{"compound": "Mg(ClO2)2·6H2O", "space_group": "#137", "method": "r²SCAN+rVV10", "remark": "has imaginary modes; without LO-TO splitting", "highest zone-center phonon frequency [cm-1]": 3570}
{"compound": "beta-Ga2O3", "experimental value": "highest zone-centre phonon = 766.9 cm⁻¹ (monoclinic beta, single crystal, 293 K, polarized micro-Raman)", "method": "HSE06 hybrid DFT", "remark": "without LO-TO splitting", "highest zone-center phonon frequency [cm-1]": 768}
{"compound": "IrO4Tl4", "space_group": "#12", "method": "MACE-MPA-0 (machine-learned potential)", "remark": "doubtful: it relaxed to a cell whose proportions differ from the given one's by over 8%; without LO-TO splitting", "highest zone-center phonon frequency [cm-1]": 617}
{"compound": "wurtzite TeZn", "experimental value": "TeZn (zinc blende, F-43m): highest zone-centre phonon = 177 cm⁻¹ (single crystal, 300 K, off-resonance Raman)", "method": "r²SCAN+rVV10", "remark": "without LO-TO splitting", "highest zone-center phonon frequency [cm-1]": 182}